DFT results

r2SCAN gives GaNbF6 [P312] an EFG V_zz (Ga) of -1.28 ×10²¹ V/m², a gallium electric field gradient (EFG) asymmetry parameter of 0.00, a Ga quadrupolar coupling constant C_Q (absolute value) of 5.28 MHz, a highest Ga NQR frequency of 2.64 MHz, an EFG V_zz (Nb) of -1.53 ×10²¹ V/m² and a niobium electric field gradient (EFG) asymmetry parameter of 0.00.
r2SCAN predicts that RaSrCaMoO6 [F-43m] has a computed minimum direct band gap with spin-orbit coupling of 2.53 eV.
r²SCAN+SOC predicts that Na2LiVCl6 [R3] has an orbital magnetic moment of vanadium with spins along c of -0.021 μ_B and a μ_orb of V (spins ∥ a) of -0.037 μ_B.
optPBE-vdW gives the (110) surface of TaNb2W3 [P4/mmm] (6.8 Å film) (remark: doubtful: it includes the strain energy of another functional's geometry) a specific surface energy of 2.9 J m⁻².
HSE06 gives cubic antiperovskite Ca3PN a computed band-gap energy of 1.6 eV.
r2SCAN gives TaNbV3 [Cm] (at 6 GPa) a softest optical mode frequency at q = 0 (negative if unstable) of 134.7 1/cm.
r²SCAN+rVV10 gives CrIrTe4 [C2/m] an average Bader charge of Cr of 0.91 e, an average Bader charge of Ir of -0.37 e and an average Bader charge of Te of -0.13 e.
r²SCAN+D3(BJ) predicts that HfVTi3S10 [P3m1] has a volumetric mass density of 3.969 g cm⁻³, an average nearest-neighbour interatomic distance of 2.431 Å, a unit-cell parameter a of 3.429 Å, a cell parameter along the c axis of 28.50 Å and an average nearest-neighbor distance at the 6-coordinate Ti site of 2.422 Å.
In experiments on As2O3 (P21/c), the volume is 15.41 Å³/atom (diffraction). r²SCAN+rVV10 predicts that As2O3 (arsenic trioxide) [P4_2/n] has a volume per atom of 17 A^3/atom.
PBEsol on HSE06 bands+SOC predicts that KIrSe2 [R3m] has an isotropic average of the electron mobility at T = 300 K of 188.0 cm2/V·s, an in-plane (basal) electron mobility at 300 K of 233.8 cm2/V·s, an electron mobility (∥ c, 300 K) of 96.42 cm2/V·s, a p-type carrier mobility at 300 K (orientational average) of 19.20 cm2/V·s, a μ_h,ab (300 K) of 24.57 cm2/V·s and a hole mobility parallel to c at T = 300 K of 8.449 cm2/V·s.
PET-OMat-S (machine-learned potential) predicts that ZrPtSi2 [R-3m] has a softest optical mode frequency at q = 0 (negative if unstable) of 109.0 1/cm.
HSE06 predicts that a Cl–Al defect pair (Cl_O–Al_Ga) in beta-gallium oxide has a net spin magnetic moment m_s at defect charge +1 of 0 μ_B.